{"compound": "RhNbSb", "space_group": "F4̄3m", "method": "r2SCAN meta-GGA", "remark": "has imaginary modes", "frequency of the most unstable phonon mode [cm^-1]": -28, "maximum phonon wavenumber [cm^-1]": 209}
{"compound": "Zn₁₆RhSc₂", "space_group": "R3m", "method": "r2SCAN meta-GGA", "Drude plasma energy ħΩ_p [eV]": 3.26, "rms Fermi velocity ⟨v_F²⟩^(1/2) [×10⁵ m/s]": 3.71, "ρ·λ [×10⁻¹⁶ Ω m²]": 19.2, "lowest plasma frequency ω_p [eV]": 2.97, "ħω_p (max) [eV]": 3.78, "product of resistivity and electron mean free path along the most favourable axis [×10⁻¹⁶ Ω m²]": 14.9}
{"compound": "ZnRh₂Mg₈", "space_group": "C2/m", "method": "r2SCAN meta-GGA", "Drude plasma energy ħΩ_p [eV]": 4.61, "rms Fermi velocity ⟨v_F²⟩^(1/2) [×10⁵ m/s]": 7.33, "ρ·λ [×10⁻¹⁶ Ω m²]": 18.1, "lowest plasma frequency ω_p [eV]": 3.85, "ħω_p (max) [eV]": 5.16, "product of resistivity and electron mean free path along the most favourable axis [×10⁻¹⁶ Ω m²]": 14.8}
{"compound": "AlZn₁₅Ag₄", "space_group": "P4/mmm", "method": "r2SCAN meta-GGA", "imaginary dielectric function ε_2 (interband only) at 3 eV": 8.1, "imaginary dielectric function ε_2 (interband only) at 5 eV": 2.3}
{"compound": "Li2NiO2", "space_group": "P-3m1", "method": "HSE06 hybrid DFT", "formation enthalpy [eV/atom]": -1.73}
{"compound": "AcLiNI", "space_group": "R3m", "method": "r²SCAN+rVV10", "m_e* in the ab plane [m_0]": 0.31, "effective electron mass in the c direction [m_0]": 0.30}
{"compound": "ordered ZnGaAlAs₂Se₀.₅S₀.₅", "space_group": "P3m1", "system": "(011̄8)-oriented surface", "method": "r2SCAN meta-GGA", "γ_surf [J m⁻²]": 0.68}
{"compound": "ordered Mg₀.₇₅Zn₀.₂₅ZrRh", "space_group": "I4mm", "method": "PBEsol+DMFT", "max. long-lived d moment (PM state) [Bohr magnetons]": 0.038, "maximum equal-time d-shell moment [Bohr magnetons]": 1.132, "quasiparticle mass renormalisation": 1.032}
{"compound": "SnSr₂O₄", "space_group": "Pbam", "system": "T = 300 K", "method": "r2SCAN meta-GGA", "Λ_median of heat-carrying phonons [nm]": 54, "median group velocity v_g of the heat carriers [km s⁻¹]": 3.0, "median relaxation time τ of the heat carriers [ps]": 16}
{"compound": "Rb2CeSe3", "space_group": "C2/m", "method": "r²SCAN+rVV10 shifted to the HSE06 gap", "calculated energy difference ΔE (absorption onset minus band gap) [eV]": 0.13, "direct absorption onset at α = 10 μm⁻¹ [eV]": 2.13, "direct-transition absorption coefficient α(589 nm) [per μm]": 5.4, "ideal PCE at 0.5 μm absorber thickness (direct transitions only) [%]": 20.6}
{"compound": "BaTiAs₂O₈", "space_group": "C2/m", "method": "r²SCAN shifted to the HSE06 gap", "refractive index n (λ → ∞)": 1.83, "high-frequency relative permittivity": 3.35, "real refractive index (589 nm)": 1.87, "Δn (long-wavelength limit)": 0.044, "birefringence at a wavelength of 589 nm": 0.049, "constringence": 31}
{"compound": "InCu₅Sc₁₂", "space_group": "Immm", "method": "r2SCAN meta-GGA", "imaginary dielectric function ε_2 (interband only) at 0.5 eV": 61, "imaginary dielectric function ε_2 (interband only) at 0.75 eV": 56, "imaginary dielectric function ε_2 (interband only) at 1 eV": 40, "imaginary dielectric function ε_2 (interband only) at 1.25 eV": 33, "imaginary dielectric function ε_2 (interband only) at 1.5 eV": 28, "imaginary dielectric function ε_2 (interband only) at 2 eV": 14}
{"compound": "Ni₆ScGe₆", "space_group": "P6/mmm", "method": "r2SCAN meta-GGA", "imaginary dielectric function ε_2 (interband only) at 0.5 eV": 72, "imaginary dielectric function ε_2 (interband only) at 0.75 eV": 45, "imaginary dielectric function ε_2 (interband only) at 1 eV": 30, "imaginary dielectric function ε_2 (interband only) at 1.25 eV": 28, "imaginary dielectric function ε_2 (interband only) at 1.5 eV": 20, "imaginary dielectric function ε_2 (interband only) at 2 eV": 21}
{"compound": "Cd(C₂H₆OS)₂(SCN)₂", "space_group": "P1̄", "method": "r²SCAN+rVV10", "average volume of nitrogen atoms by Bader partitioning [Å3]": 19.3, "average volume of hydrogen atoms by Bader partitioning [Å3]": 5.9, "average volume of cadmium atoms by Bader partitioning [Å3]": 15.1, "average volume of carbon atoms by Bader partitioning [Å3]": 10.8, "average volume of oxygen atoms by Bader partitioning [Å3]": 16.4, "average volume of sulfur atoms by Bader partitioning [Å3]": 23.4}
{"compound": "IrTe2", "space_group": "P-3m1", "method": "r²SCAN+D4", "formation enthalpy [eV/atom]": -0.31}
{"compound": "RhIr₂V", "space_group": "P4/mmm", "system": "biaxially strained by -1% in the (110) plane", "method": "HSE06 hybrid DFT", "minimum optical phonon frequency ω_min at the Γ point (imaginary modes negative) [cm^-1]": 124.0}
{"compound": "Al₂CaBa₂As₄", "space_group": "C2/m", "system": "T = 600 K", "method": "r²SCAN+rVV10", "100 × F_cubic/F_harmonic at classical thermal displacements": 27, "four-phonon percentage of the total scattering rate of heat-carrying phonons": 12, "tunnelling contribution as a percentage of thermal conductivity": 9}
{"compound": "o-RuZrP", "method": "r2SCAN meta-GGA", "calculated energy gap [eV]": 0.00, "measured": "band gap 0 eV (a metal, no gap)"}
{"compound": "Fm-3m ZrN(100) on Fm-3m NbC(100)", "method": "r²SCAN+rVV10", "work of separation W_sep [J m⁻²]": 3.62, "minimum atom–atom distance between film and substrate [Å]": 2.24, "contact potential difference Φ(ZrN) − Φ(NbC) [eV]": -1.63}
{"compound": "GaPdMg", "space_group": "Pnma", "system": "(100)-oriented surface, d_slab = 5.8 Å", "method": "DFT-LDA", "remark": "doubtful: it includes the strain energy of another functional's geometry", "γ_surf [J m⁻²]": 1.33}
{"compound": "AcTb₃S₆", "space_group": "P2₁/m", "method": "r²SCAN+rVV10", "remark": "4f levels left out", "energy above the convex hull [meV/atom]": 0.0, "density [g cm⁻³]": 6.05, "formation energy per atom including spin-orbit coupling [eV/atom]": -2.472}
{"compound": "TaInSr₂O₆", "space_group": "I4/m", "system": "hole-type charge carriers", "method": "HSE06 + spin-orbit coupling", "900 K Seebeck coefficient when doped to 1e+18 carriers per cubic centimeter [μV K⁻¹]": 893, "900 K Seebeck coefficient when doped to 1e+19 carriers per cubic centimeter [μV K⁻¹]": 695, "900 K Seebeck coefficient when doped to 1e+20 carriers per cubic centimeter [μV K⁻¹]": 496, "900 K Seebeck coefficient when doped to 1e+21 carriers per cubic centimeter [μV K⁻¹]": 299}
{"compound": "Ag₂CeTl₂Te₄", "space_group": "C2/m", "method": "r²SCAN+rVV10", "electron band mass [m_0]": 31.00}
{"compound": "MnWSc", "space_group": "Imma", "method": "r2SCAN meta-GGA", "net spin moment [μ_B/atom]": 0.00}